r²SCAN+rVV10 run on In31NbTe16Se32 [Cm, monoclinic] (remark: the magnetic order is undecided) finished: max. atomic moment = 1.16 Bohr magnetons, saturation magnetic polarisation J_s = 0.01 T, energy gain of the FM state over the most stable alternative spin configuration = 0.0 meV per magnetic atom
r²SCAN+rVV10 run on Sn11AsS24 [R-3] (remark: the magnetic order is undecided) finished: max. atomic moment = 0.13 Bohr magnetons, saturation magnetic polarisation J_s = 0.01 T
r²SCAN run on strontium molybdenum telluride (Sr3MoTe5) [P6_3/mcm, hexagonal] finished: max. atomic moment = 2.13 Bohr magnetons, saturation magnetic polarisation J_s = 0.00 T, unsigned degree of spin polarisation at E_F = 0.00 %, energy gain of the FM state over the most stable alternative spin configuration = -154 meV per magnetic atom
HSE06 run on KAgF3 [Pnma] finished: max. atomic moment = 0.58 Bohr magnetons, saturation magnetic polarisation J_s = 0.00 T, energy gain of the FM state over the most stable alternative spin configuration = -57 meV per magnetic atom; vs experiment: ordered moment 0.47 μB (orthorhombic distorted perovskite, for Ag, 2 K, powder neutron diffraction)
r²SCAN run on ZnRuO4 [P2/c] finished: max. atomic moment = 0.80 Bohr magnetons, saturation magnetic polarisation J_s = 0.00 T, energy gain of the FM state over the most stable alternative spin configuration = -47 meV per magnetic atom